First-principles data

Crystal	Space group	Case	Theory	Result	experimental value
Cs<sub>2</sub>PtC<sub>2</sub>	P-3m1	-	PET-OMAD-S (machine-learned potential)	lowest optical phonon at the zone centre (negative if imaginary) 26.41 cm⁻¹; mean linear thermal expansion coefficient at 300 K 25.68 10⁻⁶/K; thermal expansion coefficient across the c axis at 300 K 42.42 10⁻⁶/K; thermal expansion coefficient along the c axis at 300 K -7.796 10⁻⁶/K; mean Grüneisen parameter at 300 K 1.669; heat capacity at constant pressure at 300 K 109.20 J/(mol K)	-
MgZnTe<sub>2</sub>	P-4m2	-	PET-OMAD-S (machine-learned potential)	lowest optical phonon at the zone centre (negative if imaginary) 51.90 cm⁻¹; mean linear thermal expansion coefficient at 300 K 7.610 10⁻⁶/K; mean Grüneisen parameter at 300 K 0.727; heat capacity at constant pressure at 300 K 95.48 J/(mol K); entropy at 298.15 K 160.60 J/(mol K)	-
MoB2	P63/mmc	-	PBEsol	lowest optical phonon at the zone centre (negative if imaginary) 203.5 cm⁻¹; mean linear thermal expansion coefficient at 300 K 3.974 10⁻⁶/K; thermal expansion coefficient across the c axis at 300 K 3.958 10⁻⁶/K; thermal expansion coefficient along the c axis at 300 K 4.007 10⁻⁶/K; mean Grüneisen parameter at 300 K 1.251; heat capacity at constant pressure at 300 K 48.03 J/(mol K)	MoB2 (AlB2 type, P6/mmm): linear thermal expansion coefficient 7.7 10⁻⁶/K; MoB2 (P6/mmm): linear thermal expansion coefficient 6.4 10⁻⁶/K (in the basal plane, 300 K, high-temperature X-ray powder diffraction); MoB2 (phase not stated): linear thermal expansion coefficient 10 10⁻⁶/K (along c, 300 to 900 K)
Al<sub>3</sub>GaN<sub>4</sub>	P-4m2	-	PET-OMAD-S (machine-learned potential)	lowest optical phonon at the zone centre (negative if imaginary) 176.8 cm⁻¹; mean linear thermal expansion coefficient at 300 K 3.447 10⁻⁶/K; mean Grüneisen parameter at 300 K 0.793; heat capacity at constant pressure at 300 K 128.72 J/(mol K); entropy at 298.15 K 96.96 J/(mol K)	-
alpha-BeO	-	at 3 GPa	PET-OMAD-S (machine-learned potential)	lowest optical phonon at the zone centre (negative if imaginary) 300.8 cm⁻¹; mean linear thermal expansion coefficient at 300 K 4.663 10⁻⁶/K; thermal expansion coefficient across the c axis at 300 K 5.648 10⁻⁶/K; thermal expansion coefficient along the c axis at 300 K 2.692 10⁻⁶/K; mean Grüneisen parameter at 300 K 0.983; heat capacity at constant pressure at 300 K 26.02 J/(mol K)	BeO (P63mc) at ambient pressure: linear thermal expansion coefficient 7.8 10⁻⁶/K (in the basal plane, 301 to 747 K), linear thermal expansion coefficient 6.7 10⁻⁶/K (along c, 301 to 747 K), heat capacity 25.52 J/(mol K) (298 K); BeO (bromellite, P63mc) at ambient pressure: Grüneisen parameter 1.27 (298 K); BeO (wurtzite, P63mc) at ambient pressure: linear thermal expansion coefficient 7.5 10⁻⁶/K (ceramic)
antifluorite Na<sub>2</sub>O	-	-	PET-OMAD-S (machine-learned potential)	lowest optical phonon at the zone centre (negative if imaginary) 237.8 cm⁻¹; mean linear thermal expansion coefficient at 300 K 26.32 10⁻⁶/K; mean Grüneisen parameter at 300 K 1.430; heat capacity at constant pressure at 300 K 69.45 J/(mol K); entropy at 298.15 K 77.10 J/(mol K)	heat capacity 68.2 J/(mol K) (C1 type, 298 K), standard entropy 72.8 J/(mol K) (298 K)
BePd<sub>2</sub>	I4/mmm	-	PET-OMAD-S (machine-learned potential)	lowest optical phonon at the zone centre (negative if imaginary) 102.6 cm⁻¹; mean linear thermal expansion coefficient at 300 K 11.79 10⁻⁶/K; thermal expansion coefficient across the c axis at 300 K 10.82 10⁻⁶/K; thermal expansion coefficient along the c axis at 300 K 13.72 10⁻⁶/K; mean Grüneisen parameter at 300 K 2.150; heat capacity at constant pressure at 300 K 67.65 J/(mol K)	-
NaLaS<sub>2</sub>	R-3m	-	PET-OMAD-S (machine-learned potential)	lowest optical phonon at the zone centre (negative if imaginary) 96.02 cm⁻¹; mean linear thermal expansion coefficient at 300 K -0.953 10⁻⁶/K; mean Grüneisen parameter at 300 K -0.115; heat capacity at constant pressure at 300 K 95.28 J/(mol K); entropy at 298.15 K 147.16 J/(mol K)	-
Ge<sub>2</sub>Si	I4<sub>1</sub>/amd	-	PET-OMAD-S (machine-learned potential)	lowest optical phonon at the zone centre (negative if imaginary) 81.10 cm⁻¹; mean linear thermal expansion coefficient at 300 K 4.368 10⁻⁶/K; mean Grüneisen parameter at 300 K 0.553; heat capacity at constant pressure at 300 K 66.66 J/(mol K); entropy at 298.15 K 85.17 J/(mol K)	-
LuPd2Sn	Fm-3m	-	PBEsol	lowest optical phonon at the zone centre (negative if imaginary) 78.48 cm⁻¹; mean linear thermal expansion coefficient at 300 K 15.95 10⁻⁶/K; mean Grüneisen parameter at 300 K 2.814; heat capacity at constant pressure at 300 K 102.84 J/(mol K); entropy at 298.15 K 183.88 J/(mol K)	-
CsLaS<sub>2</sub>	R-3m	-	PBEsol	lowest optical phonon at the zone centre (negative if imaginary) 56.38 cm⁻¹; mean linear thermal expansion coefficient at 300 K 13.80 10⁻⁶/K; thermal expansion coefficient across the c axis at 300 K 10.97 10⁻⁶/K; thermal expansion coefficient along the c axis at 300 K 19.46 10⁻⁶/K; mean Grüneisen parameter at 300 K 1.332; heat capacity at constant pressure at 300 K 97.08 J/(mol K)	-
Al<sub>2</sub>PN	R3m	-	PBEsol	lowest optical phonon at the zone centre (negative if imaginary) 72.80 cm⁻¹; mean linear thermal expansion coefficient at 300 K 4.322 10⁻⁶/K; thermal expansion coefficient across the c axis at 300 K 5.936 10⁻⁶/K; thermal expansion coefficient along the c axis at 300 K 1.095 10⁻⁶/K; mean Grüneisen parameter at 300 K 0.685; heat capacity at constant pressure at 300 K 75.92 J/(mol K)	-
TiAl2	Cmcm	-	PBEsol	lowest optical phonon at the zone centre (negative if imaginary) 173.1 cm⁻¹; mean linear thermal expansion coefficient at 300 K 10.74 10⁻⁶/K; mean Grüneisen parameter at 300 K 1.484; heat capacity at constant pressure at 300 K 68.91 J/(mol K); entropy at 298.15 K 72.84 J/(mol K)	-
NbPd2	Immm	-	PET-OMAD-S (machine-learned potential)	lowest optical phonon at the zone centre (negative if imaginary) 129.5 cm⁻¹; mean linear thermal expansion coefficient at 300 K 10.59 10⁻⁶/K; mean Grüneisen parameter at 300 K 2.480; heat capacity at constant pressure at 300 K 72.96 J/(mol K); entropy at 298.15 K 101.58 J/(mol K)	-
TlBiS<sub>2</sub>	R-3m	-	PET-OMAD-S (machine-learned potential)	lowest optical phonon at the zone centre (negative if imaginary) 42.17 cm⁻¹; mean linear thermal expansion coefficient at 300 K 24.34 10⁻⁶/K; mean Grüneisen parameter at 300 K 2.031; heat capacity at constant pressure at 300 K 100.72 J/(mol K); entropy at 298.15 K 181.40 J/(mol K)	-
CdHgS<sub>2</sub>	P-4m2	-	PET-OMAD-S (machine-learned potential)	lowest optical phonon at the zone centre (negative if imaginary) 33.43 cm⁻¹; mean linear thermal expansion coefficient at 300 K 2.945 10⁻⁶/K; mean Grüneisen parameter at 300 K 0.338; heat capacity at constant pressure at 300 K 93.48 J/(mol K); entropy at 298.15 K 162.04 J/(mol K)	-
antifluorite Na2Se	Fm-3m	-	LDA	lowest optical phonon at the zone centre (negative if imaginary) 169.0 cm⁻¹; mean linear thermal expansion coefficient at 300 K 24.43 10⁻⁶/K; mean Grüneisen parameter at 300 K 1.308; heat capacity at constant pressure at 300 K 73.62 J/(mol K); entropy at 298.15 K 108.03 J/(mol K)	-
L12 TiPd3	Pm-3m	-	PET-OMAD-S (machine-learned potential)	lowest optical phonon at the zone centre (negative if imaginary) 139.4 cm⁻¹; mean linear thermal expansion coefficient at 300 K 12.44 10⁻⁶/K; mean Grüneisen parameter at 300 K 2.585; heat capacity at constant pressure at 300 K 97.60 J/(mol K); entropy at 298.15 K 134.40 J/(mol K)	-
GaAl<sub>3</sub>As<sub>4</sub>	R3m	-	PET-OMAD-S (machine-learned potential)	lowest optical phonon at the zone centre (negative if imaginary) 50.44 cm⁻¹; mean linear thermal expansion coefficient at 300 K 4.739 10⁻⁶/K; mean Grüneisen parameter at 300 K 0.579; heat capacity at constant pressure at 300 K 180.16 J/(mol K); entropy at 298.15 K 235.12 J/(mol K)	-
FeSi-type RuSi	P213	-	PBEsol	lowest optical phonon at the zone centre (negative if imaginary) 162.8 cm⁻¹; mean linear thermal expansion coefficient at 300 K 5.601 10⁻⁶/K; mean Grüneisen parameter at 300 K 1.402; heat capacity at constant pressure at 300 K 43.20 J/(mol K); entropy at 298.15 K 44.86 J/(mol K)	-
GaAl2N3	P3m1	-	PBEsol	lowest optical phonon at the zone centre (negative if imaginary) 144.6 cm⁻¹; mean linear thermal expansion coefficient at 300 K 3.261 10⁻⁶/K; thermal expansion coefficient across the c axis at 300 K 3.222 10⁻⁶/K; thermal expansion coefficient along the c axis at 300 K 3.339 10⁻⁶/K; mean Grüneisen parameter at 300 K 0.778; heat capacity at constant pressure at 300 K 96.96 J/(mol K)	-
Hf<sub>2</sub>TaC<sub>3</sub>	P-3m1	-	PBEsol	lowest optical phonon at the zone centre (negative if imaginary) 107.2 cm⁻¹; mean linear thermal expansion coefficient at 300 K 5.235 10⁻⁶/K; thermal expansion coefficient across the c axis at 300 K 5.350 10⁻⁶/K; thermal expansion coefficient along the c axis at 300 K 5.004 10⁻⁶/K; mean Grüneisen parameter at 300 K 1.694; heat capacity at constant pressure at 300 K 113.16 J/(mol K)	-
NaTiS<sub>2</sub>	R-3m	-	PET-OMAD-S (machine-learned potential)	lowest optical phonon at the zone centre (negative if imaginary) 151.8 cm⁻¹; mean linear thermal expansion coefficient at 300 K 15.63 10⁻⁶/K; thermal expansion coefficient across the c axis at 300 K 17.58 10⁻⁶/K; thermal expansion coefficient along the c axis at 300 K 11.73 10⁻⁶/K; mean Grüneisen parameter at 300 K 1.385; heat capacity at constant pressure at 300 K 92.48 J/(mol K)	-
VCoSi	F-43m	-	PBEsol	lowest optical phonon at the zone centre (negative if imaginary) 308.7 cm⁻¹; mean linear thermal expansion coefficient at 300 K 6.172 10⁻⁶/K; mean Grüneisen parameter at 300 K 1.427; heat capacity at constant pressure at 300 K 63.66 J/(mol K); entropy at 298.15 K 59.46 J/(mol K)	-